formula & space group & theory & remark & result \\
\hline
19.8Al$_2$O$_3$·37.1SiO$_2$·28.7HfO$_2$·14.4MgO glass & - & r²SCAN+rVV10 & a learned potential made the glass & harmonic heat capacity (500 K) 0.621 J/(g K); harmonic heat capacity (600 K) 0.653 J/(g K) \\
SrAlSiN$_3$ & Cc, no. 9 & an estimate of Ce³⁺'s light (r²SCAN+U ΔSCF and a learned potential's force constants, scaled to measurement) & - & estimated energy of Ce³⁺'s 5d-4f emission 2.35 eV \\
Cu$_5$Ge & Cmmm, no. 65 & hybrid DFT (HSE06) & - & lowest optical phonon at the zone centre (negative if imaginary) 125.1 cm⁻¹ \\
orthorhombic calcium bromide & - & DFT (PBEsol) & - & calculated band gap 4.51 eV \\